Simulation summary

According to GGA-PBE, KVTe2 (potassium vanadium telluride) (space group #164) has an E_f of -0.58 eV per atom.
According to PET-OMat-S (machine-learned potential), D019 Ni3Zr (space group #194) has an E_f of -0.47 eV per atom.
At the Boltzmann equation in PET-MAD, on a structure that the potential relaxed and DFT didn't level, CuGaGe2P4 (space group #121) (temperature: 300) shows a ratio of coherences' conductivity κ_C to total lattice thermal conductivity at room temperature (Boltzmann equation, machine-learned force field) of 0.0 %, a τ_4ph⁻¹/τ_tot⁻¹ for heat-carrying phonons at room temperature (machine-learned potential, Boltzmann equation) of 12 % and a phonon mean-free-path at a normalised accumulated thermal conductivity of 0.5 at room temperature (Peierls–Boltzmann equation, ML interatomic potential) of 404.9 nm.
At the PET-OMat-S (machine-learned potential) level, InAlN2 (space group R-3m) (+2% biaxial strain in the (0001) plane, other dimensions held) shows a strain energy of 12.71 meV per atom and an average in-plane stress (tensile positive) of 9.056 GPa.
According to r²SCAN, NaNbN2 (sodium niobium nitride) (space group #166) has a negative of the reaction energy for O2 uptake of 6.72 eV per molecule and a first-step gravimetric O2 capacity of 14.8 %.
At the r²SCAN level, ZnPt (space group P-6m2) (on the lattice of LiPt) (remark: without LO-TO splitting) shows a top zone-centre optical mode of 252 cm-1.
At the PBE+rVV10L level, 4H-Ag (space group #194) shows an electronic DOS in a window of about ±0.2 eV centered on the Fermi energy of 0.276 states/eV per atom and a ⟨v_F⟩ of 13.62 10⁵ m/s.
At the LDA level, ordered Sn0.25Si0.75 (space group #156) shows a mean atomic volume of 22.6 Å3/atom.
At the GGA-PBEsol level, hcp Li (space group #194) (remark: doubtful) shows a Poisson's ratio (Hill) of 0.353, a v_t (polycrystal) of 2.794 km s⁻¹ and an elastic-constant Debye temperature T_D of 344.4 K. In experiments on Li (P63/mmc), the Debye temperature is 355 K (hcp, calorimetric, low-temperature limit). In experiments on Li (bcc, Im-3m), the Poisson's ratio is 0.362 (298 K, annealed). In experiments on Li (β (bcc, A2), Im-3m), the transverse speed of sound is 2820 m/s.
According to GGA-PBEsol, Li2PtF6 (lithium platinum fluoride) (space group #136) (+3% equibiaxial strain in (001)) has a static ε_r of 6.8.
According to r2SCAN+U, CoMnO(AsO4) (space group #15) has a ρ_calc of 4.76 g/cm^3.
At the rev-vdW-DF2 level, AgCd (space group Pm-3m) shows an electronic DOS in a window of about ±0.2 eV centered on the Fermi energy of 0.249 states/eV per atom and a ⟨v_F⟩ of 15.72 10⁵ m/s.
According to r2SCAN+rVV10, NaMg2AlS4 (space group Cm) has a mean atomic volume of 17.4 Å3/atom.
At the GGA-PBE level, cubic HfO2 (space group Fm-3m) shows a ρ_calc of 10.55 g/cm^3, an average nearest-neighbour interatomic distance of 2.207 Å, an a-axis length of 5.098 Å and a minimum distance from Hf to any other atom of 2.207 Å. Experimentally, it has a density of 10.43 g/cm³ (cubic) and a = 5.12 Å (fluorite).
At the HSE level, BaWO4 (space group I41/amd) shows a calculated lowest direct bandgap of 6.12 eV.
At the r2SCAN+rVV10 level, SbF3 (space group #160) shows a highest Γ-point phonon frequency without LO–TO splitting of 502 cm-1, a frequency of the most intense Raman mode in the 120–400 cm⁻¹ range of 144 cm-1, a dS/dΩ of the strongest Raman line within 120–400 cm⁻¹ of 111.1 10⁻⁹ per cm and steradian, a total Raman efficiency S_tot in the 120–400 cm⁻¹ window without LO lines of 133.6 10⁻⁹ per cm and steradian and an integrated intensity of the strongest Raman peak between 120 and 400 cm⁻¹ relative to the whole spectrum of 30 %.
According to r²SCAN, Na3SrNiGe (sodium strontium nickel germanide) (space group #164) has a net magnetization of 0.00 Bohr magnetons per atom.
According to PET-OMat-S (machine-learned potential), InGa2P2As (space group #156) has a lowest ω_opt(Γ) (< 0 if imaginary) of 50.94 cm-1, a directionally averaged lattice thermal conductivity κ_L at room temperature of 27.09 W/m·K, a κ_lat ⊥ c at room temperature of 28.26 W/m·K, a κ_L along the c axis at room temperature of 24.75 W/m·K and an isotopically pure lattice thermal conductivity κ_pure at room temperature, averaged over x, y and z of 27.54 W/m·K.
According to r2SCAN+rVV10, V3O2F4 (space group #5) has a maximum local magnetic moment of 1.86 μB, a spontaneous magnetization of 0.81 T, an abs(P(E_F)) of 100 % and an energy by which FM order is favored over the best competing order of 59 meV per magnetic atom.
At the GGA-PBE level, the (111) surface of Ni-Cu-Zn compound NiCu2Zn (space group #123) (spin-restricted) shows a work function Φ of 4.76 eV.
At the r2SCAN+U level, CrThOsO6 (space group P312) shows a calculated band gap of 1.50 eV.
According to r²SCAN, Er3CuSiS7 (space group #173) has a static ε_r of 15.1.
At the GGA-PBEsol level, BaAgTeF (space group #129) shows an elastic-constant Debye temperature T_D of 188.6 K.
According to r²SCAN, K3Te7 (potassium telluride) (space group #65) has an E_f of -0.60 eV per atom.
According to GGA-PBEsol, zinc-blende InP (space group F-43m) (+1.2% uniaxial strain along [110]) has a ρ_calc of 4.755 g/cm^3, an average nearest-neighbour interatomic distance of 2.544 Å, a shortest center-to-vertex distance in the P coordination polyhedron of 2.544 Å, a distance from P to its farthest first-shell neighbor of 2.551 Å and a mean transverse normal strain of -0.341 %. When unstrained InP (F-43m) is measured, the density is 4.79 g/cm³ (theoretical density).
At the PBEsol level, Si: the Si(001) surface with 1 As, 1 Si and 2 H added, structure 7cc00d shows a net change in energy since the start of -0.12 eV.
At the r2SCAN+rVV10 level, the (10-1) surface of RbKCuP (rubidium potassium copper phosphide) (space group #11) shows a surface semi-local DFT electron affinity (EA) of 0.13 eV and a surface ionisation energy I at the semilocal level of 1.38 eV.
At the PET-OMAD-S (machine-learned potential) level, HfTa3C4 (hafnium tantalum carbide) (space group #221) shows an isotropic shear modulus μ (Hill approximation) of 161.2 GPa, a Hill Young's modulus E_H of 407.9 GPa, a Γ-point frequency of the computational cell's topmost phonon branch of 658.4 cm-1, a ΔH_mix relative to TaC (Fm-3m) and HfC (Fm-3m) of -23.20 meV per atom, a Poisson's ratio (Hill) of 0.265 and a longitudinal sound velocity v_l (polycrystalline) of 5.949 km s⁻¹.
At the r²SCAN level, the Ca-Au compound CaAu2 (space group #74) shows an integrated solar absorptance A_sol of an optically flat surface of 40 %, a −Re(ε)/Im(ε) at a wavelength of 633 nm of 0.16, an optical reflectivity at a wavelength of 633 nm of 48 % and a daylight transmittance at a film thickness of 10 nm of 36 %.
At the GGA-PBEsol level, cubic Mg2Sn (remark: without LO-TO splitting) shows a top zone-centre optical mode of 215 cm-1. When Mg2Sn (Fm-3m) is measured, the highest zone-centre phonon is 221 cm⁻¹ (antifluorite, ceramic, 300 K, Raman spectroscopy).
According to PET-OMat-S (machine-learned potential), CdBi2O6 (space group P-31m) has an isotropic shear modulus μ (Hill approximation) of 34.40 GPa, a Hill Young's modulus E_H of 91.44 GPa, a c11 of 181.9 GPa, a c12 of 101.5 GPa, a c13 of 52.72 GPa and a c33 of 94.80 GPa.
According to r2SCAN+rVV10, the Th-Ga-Bi compound ThGaBi (space group #63) has an E_f of -0.41 eV per atom.